Simulation summary

r²SCAN gives Sc3Mg3CuGe2 in P-62m, hexagonal an unsigned quadrupole coupling constant (QCC) of Mg of 3.42 MHz, a highest ν_NQR(Mg) of 1.00 MHz, an EFG Vzz (Cu) of 1.24 ×10²¹ V/m², a Cu quadrupolar asymmetry parameter ηQ of 0.00, an unsigned quadrupole coupling constant (QCC) of Cu of 6.60 MHz and a highest ν_NQR(Cu) of 3.30 MHz.

r²SCAN predicts that La3Cu9Ga2 in Immm, orthorhombic has a La 5d PDOS at EF (states/eV/La atom) of 0.85, a La 4f PDOS at EF (states/eV/La atom) of 0.11, a Cu 3d PDOS at EF (states/eV/Cu atom) of 0.092, a Ga 4s PDOS at EF (states/eV/Ga atom) of 0.044 and a Ga 4p PDOS at EF (states/eV/Ga atom) of 0.68.

PBEsol predicts that a neutral Ba vacancy in Ba2Sr8Mg in P4/mmm (33-atom cell) has an electronic DOS in a window of about ±0.4 eV centered on the Fermi energy of 1.506 states/eV per atom.

vdW-DF-C09 predicts that a hafnium-for-vanadium substitution in D022 VAl3 (1 in every 9 substituted) has an electronic DOS in a window of about ±0.4 eV centered on the Fermi energy of 0.311 states/eV per atom.

PBEsol predicts that NbAu2 in P6/mmm, hexagonal (biaxially strained by -4.5% in the (11-20) plane) has an atomic volume of 15.9 A^3/atom. Experiment gives unstrained NbAu2 (P6/mmm) a volume of 16.69 Å³/atom (diffraction).

HSE06 predicts that C26H24N2O6 in P-1, triclinic has a theoretical direct band gap of 2.73 eV and a theoretical band gap including spin-orbit coupling of 2.70 eV.

PBEsol predicts that CaUSi4 in C2/c, monoclinic has a density ρ of 5.873 g/cm3, a mean nearest-neighbour (NN) spacing of 2.541 Å, a lattice parameter a of 7.964 Å, a b lattice parameter of 7.965 Å, a lattice parameter c of 14.45 Å and a lattice angle β of the conventional cell of 105.5 degrees.

Boltzmann equation in r²SCAN gives spinel MgCo2O4 (temperature: 300) a directionally averaged lattice thermal conductivity κL at 300 K from the r2SCAN phonon BTE of 64.22 W m⁻¹ K⁻¹, a smallest eigenvalue of the κL tensor at 300 K (r2SCAN-BTE) of 64.22 W m⁻¹ K⁻¹, a κph anisotropy ratio (max/min, 300 K, r2SCAN-BTE) of 1.00, an average frequency-normalised phonon linewidth at 300 K (Boltzmann transport, r2SCAN) of 0.39 % and a Wigner coherence term as a fraction of the total lattice thermal conductivity at 300 K (r2SCAN, Boltzmann transport) of 1.68 %.

r²SCAN gives LaPd2Al2 in P4/nmm, tetragonal an electronic DOS at the Fermi energy of 0.71 per eV per atom.

PBEsol predicts that PuAl in P4/mmm, tetragonal has a net magnetization of 2.61 μB per atom.

r²SCAN + spin-orbit coupling predicts that valence-band holes in MgHfN2 in I4_1/amd, tetragonal has a 900 K Seebeck coefficient when doped to 1e+18 carriers per cubic centimeter of 658 μV K⁻¹, a 900 K Seebeck coefficient when doped to 1e+19 carriers per cubic centimeter of 470 μV K⁻¹, a 900 K Seebeck coefficient when doped to 1e+20 carriers per cubic centimeter of 281 μV K⁻¹ and a 900 K Seebeck coefficient when doped to 1e+21 carriers per cubic centimeter of 134 μV K⁻¹.

HSE06 + spin-orbit coupling predicts that electrons in CaZrO3 in Cmcm has a 600 K Seebeck coefficient when doped to 1e+18 carriers per cubic centimeter of -556 μV K⁻¹, a 600 K Seebeck coefficient when doped to 1e+19 carriers per cubic centimeter of -359 μV K⁻¹, a 600 K Seebeck coefficient when doped to 1e+20 carriers per cubic centimeter of -175 μV K⁻¹ and a 600 K Seebeck coefficient when doped to 1e+21 carriers per cubic centimeter of -68 μV K⁻¹.

r²SCAN predicts that CdSO4·H2O in P2_1/c, monoclinic (remark: without LO-TO splitting) has a maximum zone-center phonon frequency (no LO-TO splitting) of 3303 cm^-1.

r²SCAN predicts that Mg2Cu3Au4 in C2/m has a reflectivity (450 nm) of 55 %, a reflectivity (550 nm) of 67 %, a reflectivity (633 nm) of 83 % and a reflectivity (650 nm) of 85 %.

r²SCAN predicts that Na2TcF7 in C2/c, monoclinic has a ΔE to next VB (same spin) of 0.00 eV.

r²SCAN+U gives V3O5F in Pmn2_1, orthorhombic a 44 component of the elastic stiffness tensor in Voigt notation of 135 GPa, a 55 component of the elastic stiffness tensor in Voigt notation of 109 GPa and a 66 component of the elastic stiffness tensor in Voigt notation of 108 GPa.

r²SCAN gives tau-boride Co20Al3B6 an upper limit of the phonon spectrum of 586 cm^-1, a phonon band center of 289 cm^-1, a ΘD from the first moment of the phonon DOS of 554 K, a width of the widest forbidden frequency range between phonon bands of 95 cm^-1, a zero-point vibrational energy of 53.7 meV per atom and a cV(298 K) of 0.457 J g⁻¹ K⁻¹.

r²SCAN+rVV10 gives Pd(AsF6)2 in P-1, triclinic (300 K) a cubic-to-harmonic force ratio in percent at classical thermal displacements of 15, a 100 × τ_4ph⁻¹/τ_total⁻¹ for heat-carrying modes of 25 and a coherence contribution to lattice thermal conductivity in percent of 18.

r²SCAN+rVV10 predicts that MnPt3O8 in R-3m has a ΔE_hull of 108 meV per atom, a cohesive energy per atom of 4.63 eV/atom, a density ρ of 9.27 g/cm3 and a formation energy with SOC of -0.935 eV/atom.

r²SCAN+U predicts that Y2MnFeO6 in P2_1/c, monoclinic has an atomic volume of 11.3 A^3/atom.

r²SCAN gives Ti6IrPd in I4/mmm an imaginary part of the interband dielectric function at 0.5 eV of 101, an imaginary part of the interband dielectric function at 0.75 eV of 47, an imaginary part of the interband dielectric function at 1 eV of 44, an imaginary part of the interband dielectric function at 1.25 eV of 37, an imaginary part of the interband dielectric function at 1.5 eV of 33 and an imaginary part of the interband dielectric function at 2 eV of 20.

r²SCAN predicts that ordered BeSe0.2S0.8 in I-4m2, tetragonal has an atomic volume of 15.0 A^3/atom.

r²SCAN predicts that LaPdZn11 in C2/m, monoclinic has an average Bader volume per La atom of 21.8 Å3, an average Bader volume per Pd atom of 18.4 Å3 and an average Bader volume per Zn atom of 15.1 Å3.

MS2 predicts that Cu5Ge in R32, rhombohedral has a theoretical band gap of 0.00 eV.